Crystal	Symmetry	Case	Method	Theoretical VBM–CBM gap [eV]	lab value
Sn2Cu2Y	No. 129	(001) in-plane biaxial strain of +2%	r2SCAN+D3(BJ)-ATM	0.00	-
double perovskite TaInSr2O6	-	-	HSE	5.88	band gap = 3.84 eV (powder, diffuse reflectance)
TlGa4AlP6	P3m1	-	r²SCAN	1.05	-
TaNiBiO6	No. 102	-	HSE	2.60	-
Sr2CdAs2	Cmc21	-	HSE	1.25	-
RhNb3	No. 223	under uniaxial strain of -0.5% in the [110] direction	optPBE-vdW	0.00	unstrained RhNb3 (Pm-3n): band gap = 0 eV (a metal, no gap)
SnGeS2	No. 26	-	HSE	1.30	-
CaNa2SbH	No. 123	-	HSE	1.08	-
BeTe	No. 136	-	HSE	2.65	BeTe (F-43m): band gap = 2.8 eV
Au4Pd5W	No. 123	-	r²SCAN	0.00	-
Co2Pt2GeSi3	No. 6	under +5.4% shear between [001] and [010]	r²SCAN	0.00	-
LiK3O2	No. 224	-	HSE	2.92	-
PtTeSe	Pmn21	-	HSE	0.00	-
ScBi5O9	No. 8	-	G0W0 with spin-orbit coupling	2.41	-
Mo2O2(PO4)(P2O7)	C2/c	-	HSE	0.26	-
SrLiSb	No. 129	fixed LiBaSb cell	PBEsol+SOC	0.68	-
InGaO	Pbca	-	r²SCAN	0.00	-
Y5PS5	C2/m	-	HSE	0.00	-
Na7NbO6	R3	-	DFT-LDA	2.79	-
KCa(CO3)F	P-6m2	-	HSE	6.17	-
TlSnS2O8	No. 148	-	HSE	1.37	-
In3Cd3As2PSe3	No. 156	-	HSE	0.82	-
WO3	Pbcm	-	GW (G₀W₀@r2SCAN)	2.99	WO3 (P21/c): band gap = 2.7 eV (n-type)
AlGa2NP2	No. 119	-	revPBE0	2.25	-